Simulation summary

Task: estimate the DFT (r2SCAN) result for CaVSbO6 (P-31c).
Answer: bulk modulus K 113 GPa

Q: What does DFT (r2SCAN) give for Ca4Ag3Ga (P4/mmm)?
A: The bulk modulus K is 41 GPa.

Q: What does DFT (r2SCAN) give for Pd2Pt4In2B (I4/mmm)?
A: The bulk modulus K is 196 GPa.

When CaMn7O12 (rhombohedral quadruple perovskite, R-3) is measured, the bulk modulus is 190 GPa (single crystal, 300 K, high-pressure single-crystal XRD).
Q: What does r²SCAN+U give for CaMn7O12 (Im-3)?
A: The bulk modulus K is 198 GPa.

Q: What does DFT (r2SCAN) give for W4Al11 (P-1)?
A: The bulk modulus K is 141 GPa.

Task: estimate the DFT (r2SCAN) result for Ra3Y(BO3)3 (R-3).
Answer: bulk modulus K 75 GPa

Q: What does Stillinger-Weber (force field) give for CdZn5Se4Te2 (P31m)?
A: The bulk modulus K is 70 GPa.

Task: estimate the DFT (r2SCAN) result for Zr2CN (P4/mmm).
Answer: bulk modulus K 249 GPa